Computed values

crystal, symmetry, system, theory, remark, result, experiment
La5Ge2C2, Pbam, -, DFT (r2SCAN), "metallic, and in good metals electrons carry most of the heat", B/G ratio 1.94; longitudinal wave speed cL 3.98 km/s; speed of sound (transverse waves) 2.20 km/s; average acoustic velocity 2.45 km/s; Debye temp. 247 K; lower limit of lattice thermal conductivity 0.53 W/m-K, -
2D heterostructure WSeTe/HfSe2, -, -, r2SCAN+rVV10, "unreliable, as it has next to no gap", areal binding energy 15.9 meV/Å²; vertical distance between the layers 3.69 Å, -
Fe5Co6Ga, "Cmmm, orthorhombic", "+0.75% shear, axes [001] and [010]", PET-OMat-S (machine-learned potential), -, E(ε) − E(0) 0.264 meV/atom; shear stress component 0.970 GPa, -
BaAl2O(BO3)2, R32, Ba vacancy, r2SCAN with HSE06 band edges, further charges may be stable, unpaired electron count at charge -1 1; unpaired electron count at charge -2 0.00, -
Zn2Sn2AsP3, C2, (010) surface, DFT (r2SCAN), -, surface energy 0.87 J/m², -
InSnI3, "Pnma, orthorhombic", -, DFT (r2SCAN), -, net magnetic moment μ 0.00 μ_B/atom, -
CaRh2As2, I4/mmm, spin-orbit: if heavy, r2SCAN with the coupling to phonons, -, Sommerfeld constant from r2SCAN with any spin-orbit coupling correction included 10.48 mJ/(mol K²), -
YbHAt, "P4/nmm, tetragonal", -, r2SCAN+rVV10, -, calculated density 8.86 g/cc; formation energy with SOC -1.015 eV per atom, -
TaWMo2N4, P-3m1, at 3 GPa, DFT (r2SCAN), -, intrinsic resistivity at 300 K 16.7 μΩ cm, -
Au8In3Ge2, "C2/m, monoclinic", -, DFT (r2SCAN), -, ⟨q_Bader⟩(Au) -0.44 e; ⟨q_Bader⟩(In) 0.83 e; ⟨q_Bader⟩(Ge) 0.53 e, -
beta-Zr2N2S, -, -, hybrid DFT (HSE06), -, E_form -1.89 eV per atom, -
AgSrAs, P4/nmm, -, DFT (r2SCAN), -, volume per atom 24.5 Å³ per atom, AgSrAs (P63/mmc): volume = 24.55 Å³/atom (diffraction)